DFT results

[GW (G₀W₀@PBEsol)] half-Heusler BiNiSc: calculated energy band gap = 0.47 eV
[r2SCAN+U] CrRbP2O7 [P21/c]: calculated energy band gap = 3.46 eV
[HSE06] CuAgCl6 [R-3], under 3 GPa (remark: doubtful): calculated energy band gap = 0.35 eV
[HSE06] BiNiTm [F-43m] (remark: 4f levels left out): calculated energy band gap = 0.26 eV
[HSE06] Al8ZrC7 [R-3m]: calculated energy band gap = 0.42 eV
[r2SCAN+rVV10] Hg2AgYCaSrO6 [P21/m]: calculated energy band gap = 2.01 eV
[HSE06] ZnRh0.5V1.5O4 [I41/a], substitutionally disordered alloy: calculated energy band gap = 2.83 eV
[WC] Co2MgSi [Fm-3m]: calculated energy band gap = 0.00 eV
[HSE06] CeBa4S6 [R-3c]: calculated energy band gap = 2.52 eV
[HSE06] Na2PbReCl8 [P2/m]: calculated energy band gap = 2.33 eV
[r2SCAN] SnZn3La2 [Fmmm]: calculated energy band gap = 0.00 eV
[HISS] ordered Ga0.75Al0.25As0.5P0.5 [Cmm2]: calculated energy band gap = 2.18 eV
[HSE06] Lu2Si2O7 [P21/c]: calculated energy band gap = 6.69 eV; vs experimental value: Lu2Si2O7 (C2/m): optical gap = 7.15 eV (10 K, exciton peak in synchrotron VUV luminescence excitation)
[r2SCAN] MnP-type MoAs [Pnma], shear strain of +6.75% between the [001] and [010] directions: calculated energy band gap = 0.00 eV
[HSE06] Cs3Pb2PaO6 [P-3m1]: calculated energy band gap = 3.69 eV
[HSE06] Co2SiGe2 [P-3m1], fixed Co2GaGe2 cell: calculated energy band gap = 0.00 eV
[HSEsol] ordered GeSe0.25Te0.75 [P2/c]: calculated energy band gap = 0.67 eV
[HSE06] orthorhombic perovskite CrScO3: calculated energy band gap = 4.35 eV
[r2SCAN] Sc2O2S [P-3m1]: calculated energy band gap = 2.37 eV
[HSE06] Pb2Se5 [P1]: calculated energy band gap = 0.71 eV
[HSE06] FeCuKSe2 [I-4m2]: calculated energy band gap = 2.18 eV
[HSE06] CrCo4Ga3 [P4/mmm], at 4 GPa: calculated energy band gap = 0.00 eV
[HSE06] palmierite-type Ba3Nb2O8 [R-3m], -3% biaxial strain in the (10-10) plane: calculated energy band gap = 6.18 eV
[WC] VNiO4 [P2/c], under 3 GPa: calculated energy band gap = 0.00 eV
[r2SCAN+rVV10] Y2HoCs3S6 [C2/m] (remark: 4f levels left out): calculated energy band gap = 2.44 eV
[HSE06] Bi4Pb7Se13 [C2/m]: calculated energy band gap = 0.95 eV; vs experimental value: band gap = 0.29 eV (monoclinic)
[r2SCAN] RuZr5(110) surface [P4/mmm], film 4.6 angstroms in thickness: calculated energy band gap = 0.00 eV
[LC-ωPBE] La3CuGeSe7 [P63], on the r2SCAN+rVV10 structure: calculated energy band gap = 6.68 eV; vs experimental value: band gap = 2.0 eV (hexagonal, approximate value)
[HSE06] ordered Mg0.2Zn0.8S0.6Se0.4 [I-4m2], fixed CdZn4S3Se2 cell: calculated energy band gap = 3.12 eV
[DD-r2SCANH with spin-orbit coupling] LaCuSe2 [P21/c]: calculated energy band gap = 1.76 eV
[MVS] C7H5N [Pc]: calculated energy band gap = 3.88 eV
[HSE06+D3] Sn2ZnO3 [Pmmn], sheet, 1 layer: calculated energy band gap = 3.58 eV